Calculated properties

| Crystal | Symmetry | Case | Functional | Remark | Cell volume per atom [Å^3/atom] | measured |
|---|---|---|---|---|---|---|
| Cl6 Hg1 Sc1 Tl1 | P-31c | - | r2SCAN+rVV10 | - | 29 | - |
| Fe1 Ru1 Sc1 Ta1 | F-43m | - | r²SCAN | - | 15 | - |
| O4 Pd1 Ti1 | I4₁md | - | r²SCAN | - | 11 | - |
| C2 Ga1 Mo3 | P6₃/mmc | - | r²SCAN | - | 12 | - |
| Y2Ag3 | I4/mmm | - | HSE | - | 23 | - |
| Al1 Hf1 Mg1 O6 Sc1 | R3 | - | r²SCAN | - | 11 | - |
| B5N2P2As | I-4m2 | - | r²SCAN | - | 10 | - |
| Cd1 I6 Mg2 | C2/m | - | rev-vdW-DF2 | - | 35 | - |
| As3 Ni2 Pd4 | Amm2 | - | r²SCAN | - | 14 | - |
| Ag2 Al2 Ba1 | P4/nmm | - | PET-OMat-S (machine-learned potential) | - | 24 | - |
| In2SnSe | I-42d | - | GGA-PBEsol | - | 33 | - |
| ordered MgSe₀.₄Te₀.₆ | I-4m2 | +1.6% uniaxial strain parallel to [001] | SevenNet-0 (machine-learned potential) | - | 31 | - |
| ordered AlP₀.₄As₀.₆ | I-4m2 | - | GGA-PBEsol | - | 22 | - |
| Mo6 Te6 Zn1 | C2 | - | r2SCAN+rVV10 | - | 25 | - |
| Ba1 Ga1 Ge1 | P-6m2 | - | r²SCAN | - | 28 | - |
| Ag5 B2 Ti2 | P-3m1 | - | r²SCAN | - | 15 | - |
| Hf5Ge3 | P63/mcm | - | r²SCAN | - | 19 | - |
| Al1 Be1 Cu1 Hg1 Te4 | Pc | - | r2SCAN+rVV10 | - | 27 | - |
| ordered LaCo₂Si₀.₅Ge₀.₅N | Amm2 | FM | r²SCAN | doubtful | 14 | - |
| high-pressure spodumene (LiAlSi₂O₆) | - | - | r²SCAN | - | 10 | LiAlSi2O6 (C2/c): volume 9.72 Å³/atom (diffraction) |
| ordered Hf₀.₅Zr₁.₅Pd | P4mm | P = 8 GPa | r2SCAN+SOC | - | 19 | - |
| CuInTe2 | Pna21 | - | r2SCAN+rVV10 | - | 30 | CuInTe2 (I-42d): volume 29.33 Å³/atom (diffraction) |
| Br3 Ca1 H4 N1 | P2₁ | - | r2SCAN+rVV10 | - | 18 | - |
| K2 Np3 O12 V1 | C2/m | - | r²SCAN | - | 17 | - |